DFT results

## HfSnF6 in Fm-3m
r²SCAN results
mean atomic volume: 21.3 Å3/atom

## orthorhombic KCdF3
r²SCAN results
mean atomic volume: 16.2 Å3/atom
lab value: volume = 16.13 Å³/atom (diffraction)

## cubic perovskite CsCaI3
r2SCAN+rVV10 results
magnetic moment: 0.00 μB per atom

## YNiC2 in Amm2
r²SCAN results
magnetic moment: 0.00 μB per atom

## Cu2MnSiSe4 in Pmn21
r2SCAN+rVV10 results
mass density: 5.11 g/cm³
ΔE vs. competing phases: 7 meV per atom
cohesive energy: 3.91 eV atom⁻¹

## YNi2Si2 in I4/mmm, fixed YPd2Si2 cell
LDA results
density of states N(E) averaged over approximately E_F ± 0.2 eV: 0.668 states/eV per atom

## YSeS in P4/nmm
r2SCAN+rVV10 results
mass density: 5.24 g/cm³
ΔE vs. competing phases: 43 meV per atom
cohesive energy: 5.30 eV atom⁻¹
density of states at the Fermi level: 0.14 per eV per atom

## NaAlSn in P4/nmm, temperature: 300
PET-OMAD, anharmonic (SCPH), static frequency at 300 K (on a structure that the potential relaxed and DFT didn't) results
static-limit frequency of the softest q = 0 optical phonon at 300 K from SCPH with a machine-learned force field: 39 cm^-1

## Cs2NaTiF6 in Fm-3m
r²SCAN results
magnetic moment: 0.10 μB per atom

## FeCr3S6 in R-3
r²SCAN results
heat of formation: -0.90 eV atom⁻¹

## B2 RuAl, biaxial ε_∥ = -0.75%, (111) plane
r²SCAN results
mean atomic volume: 13.1 Å3/atom
lab value: unstrained RuAl (Pm-3m): volume = 13.39 Å³/atom (diffraction)

## LiGeCl3 in P63
HSE06 results
calculated bandgap energy: 3.98 eV